| crystal | symmetry | theory | result | experiment |
|---|---|---|---|---|
| Ag<sub>2</sub>P<sub>3</sub> (110) surface | C2/m | r2SCAN | specific surface energy 0.72 J/m² | - |
| CdCl<sub>2</sub> | R-3m | revPBE+D3 | calculated minimum vertical gap between the valence and conduction bands 3.75 eV | band gap 6.4 eV (single crystal, near-normal-incidence reflectance) |
| MgSe<sub>2</sub> | C2/c | PET-OMAD-S (machine-learned potential) | G<sub>H</sub> 17.48 GPa; Hill-averaged Young's modulus 46.36 GPa; isotropic Poisson ratio (VRH) 0.326; polycrystalline longitudinal sound velocity 4.010 km/s; transverse elastic wave velocity in the polycrystal 2.038 km/s; Debye characteristic temperature from elastic data 235.9 K | - |
| Ac<sub>3</sub>WO<sub>7</sub> | Cmcm | r2SCAN+U shifted to the HSE06 gap | calculated absorption onset relative to the band gap 0.40 eV; E<sub>onset</sub> (direct absorption, α = 10/μm) 3.87 eV; absorption coefficient at 589 nm from direct transitions 0.34 per μm; ideal solar cell efficiency for a 0.5 μm thick absorber with direct absorption only 9.2 % | - |